Simulation summary

Pd5MgSe [P4/mmm] by DFT-r2SCAN → bulk resistivity at room temperature 27.3 μΩ cm
CuSe [C2/m] by RPA@r²SCAN → E_f -0.15 eV per atom; vs expt.: CuSe (P63/mmc): formation enthalpy = -41 kJ/mol (298 K, thermochemical tables)
Ir2LaCa2 [Immm] by DFT-r2SCAN → CIELAB lightness L* 77, color coordinate a* -1, b* value 3, chroma C* 3
IrRh4Sc5 [P4/mmm] by DFT-r2SCAN → product of resistivity and electron mean free path along the least favourable axis 23.2 ×10⁻¹⁶ Ω m²
P4/nmm LaCuOSe(101) on P-3m1 Pr2O2S(01-11) by r²SCAN+rVV10 with HSE06 band edges (remark: 4f levels left out) → valence band lineup (LaCuOSe measured from Pr2O2S) 1.26 eV, conduction band lineup (LaCuOSe measured from Pr2O2S) 0.01 eV
CoZr2 [I4/mcm] by DFT-PBEsol → softest optical mode frequency at q = 0 (negative if unstable) 72.83 cm⁻¹
TiCl3 [C2/m] by r²SCAN+U+rVV10 → bulk modulus B 17 GPa
ordered PbS0.2Se0.8 [I4/m], (100) surface plane, t_film = 9.6 Å by N12 → computed band gap Eg 1.07 eV
C10H6Br4Cl2CoN2 [P-4b2] by r²SCAN+rVV10 → N quadrupolar coupling constant CQ (absolute value) 3.33 MHz, highest zero-field quadrupole resonance frequency of the N nuclei 2.65 MHz, EFG tensor eigenvalue Vzz for Br 77.6 ×10²¹ V/m², η of the EFG at Br 0.04, Br quadrupolar coupling constant CQ (absolute value) 579 MHz, highest zero-field quadrupole resonance frequency of the Br nuclei 290 MHz
PF3 [Ama2] by G0W0+BSE → binding energy Eb of the lowest-energy direct exciton 2.914 eV, first bright exciton energy EX 7.858 eV, strong-absorption onset (α = 10 μm⁻¹) 7.645 eV, reflectance at 589 nm 2.674 %, refractive index at 589 nm 1.391, refractive index at 193 nm 1.571
Mg(0001) on Ta-ended TaN(0001) (ε-TaN structure) by r²SCAN+rVV10 (remark: this method failed its lab check) → separation work 3.28 J/m², interfacial work of adhesion (bounded above by 2γ of the metal) 1.33 J/m², Young's contact angle 0 °
C17H14N4OS [P-1] by r²SCAN+rVV10 → average QTAIM charge of C 0.25 e, average QTAIM charge of H 0.08 e, average QTAIM charge of O -1.23 e, average QTAIM charge of N -1.06 e, average QTAIM charge of S 0.14 e
ErH3S3O12 [P21/c] by DFT-r2SCAN → C44 21.7 GPa, C55 34.0 GPa, C66 33.6 GPa, C15 -5.3 GPa, C25 -3.1 GPa, C35 -9.4 GPa
AgNiF6 [P21/c] by r²SCAN+U → average on-site force constant of Ag 344 N/m, average on-site force constant of Ni 428 N/m, average on-site force constant of F 116 N/m
MgAlGe [Pnma] by DFT-r2SCAN → unscreened Drude plasma frequency ħω_p 5.61 eV, minimum unscreened ħω_p over polarizations 3.22 eV, lowest volume plasmon energy Ep 15.25 eV, plasmonic FOM (−Re ε/Im ε) at 633 nm 0.03, solar absorptance αs (opaque) 34 %, T_vis of a 10 nm film 17 %
rutile GeO2, As–vacancy defect pair (As_Ge–V_Ge) by DFT-HSE06 (remark: As_Ge–v_Ge can rearrange into a lower defect; v_Ge(-4) may not be converged; v_Ge can rearrange into a lower defect) → binding energy of the complex (positive means attraction) for (As_Ge-V_Ge)′′′ formed from As_Ge• + V_Ge′′′′ 1.88 eV
LaYTeO6 [P-31c] by DFT-r2SCAN → C11 238 GPa, C12 120 GPa, C13 89.4 GPa, C33 126 GPa, C44 60.7 GPa, C15 14.5 GPa
PtV3Hf2 [R-3m], uniaxial strain ∥ [0001]: +1.5% by HSEsol+SOC → computed band gap Eg 0.00 eV
Ga2In6PdO8 [Fm-3m] by r²SCAN shifted to the HSE06 gap → n∞ 2.49, high-frequency dielectric constant 6.21, refractive index at 589 nm 2.86, lowest photon energy with direct absorption coefficient α_dir ≥ 1 μm⁻¹ 1.94 eV, computed onset energy in excess of the band gap Eg 0.06 eV, lowest photon energy with direct absorption coefficient α_dir ≥ 10 μm⁻¹ 2.62 eV
Ta2Y2C3 [C2/m] by DFT-r2SCAN → Y 4d projected DOS at the Fermi level (states/eV per Y atom) 0.59, Ta 5d projected DOS at the Fermi level (states/eV per Ta atom) 0.61, C 2p projected DOS at the Fermi level (states/eV per C atom) 0.12
PbSe2 [I4/mcm] by DFT-r2SCAN → a 6.477 Å, lattice constant c 7.804 Å, crystal density 7.409 g/cm^3, ⟨dNN⟩ 2.652 Å; vs expt.: a = 6.427, c = 7.703 Å (powder X-ray diffraction)
BiSc2 [P4/nmm] by MACE-MPA-0 (machine-learned potential) → volume 24.7 Å³/atom
GaBaF5 [P21] by DFT-r2SCAN → DOS effective mass md* of the conduction band 0.56 m_e, conduction-band effective DOS at 300 K 1e+19 cm^-3, energy separation to the next conduction band 1.03 eV, valence-band hole effective mass 15 m_e, valence-band density-of-states effective mass 12 m_e, valence-band effective DOS at 300 K 1e+21 cm^-3
fergusonite NbGdO4, uniaxial strain ∥ [010]: +2% by PBE0 (remark: doubtful: the k-points may have missed a band edge, or a crossing of bands) → computed band gap Eg 5.92 eV; vs expt.: NbGdO4 (C2/c): optical gap = 4.93 eV (from a fit that allows for excitons, at an unstated temperature, by diffuse reflectance, on a powder)
SrK2I2Br2 [C2/m] by r²SCAN+rVV10 → DOS effective mass md* of the conduction band 1.2 m_e, conduction-band effective DOS at 300 K 3.1e+19 cm^-3, energy separation to the next conduction band 0.52 eV, valence-band hole effective mass 1.4 m_e, valence-band density-of-states effective mass 2.3 m_e, valence-band effective DOS at 300 K 8.6e+19 cm^-3
YbNdS3 [Cmcm] by DFT-r2SCAN → DOS(EF) 0.16 per eV per atom
MnLa4Se7 [Cm] by r²SCAN+rVV10 → shear modulus 22.9 GPa, Young's modulus 60.7 GPa, transverse contraction ratio 0.32, crystal density 5.76 g/cm^3, bulk modulus (K) 55.9 GPa, universal anisotropy index A^U 1.0
amorphous Si:H (78 at.% Si and 22 at.% H, 2.140 g/cc) by r²SCAN+rVV10 (remark: a learned potential made the glass) → average Born dynamical charge of hydrogen -0.63 e, average Born dynamical charge of silicon 0.18 e
Ga2CuAgO4 [P-6m2], neutral Ag vacancy (V_Ag), Ag-rich conditions by DFT-r2SCAN → unrelaxed formation energy E_f 0.46 eV
amorphous Si–Al–O–N (21.7 at.% Si, 17.7 at.% Al, 41.8 at.% O and 18.8 at.% N) by r²SCAN+rVV10 (remark: a learned potential made the glass; this method failed its lab check; its conductivities tend to be low) → thermal conductivity at 600 K from Allen-Feldman theory 1.53 W/(m·K)
Cr3RuRh6 [P21/m] by DFT-r2SCAN → Cr 3d projected DOS at the Fermi level (states/eV per Cr atom) 0.87, Ru 4d projected DOS at the Fermi level (states/eV per Ru atom) 0.95, Rh 4d projected DOS at the Fermi level (states/eV per Rh atom) 0.82
Gd4Si2O7S3 [I41/amd] by r²SCAN shifted to the HSE06 gap → ordinary-ray index of refraction at a wavelength of 589 nm 2.23, refractive index along the c axis at 589 nm 2.24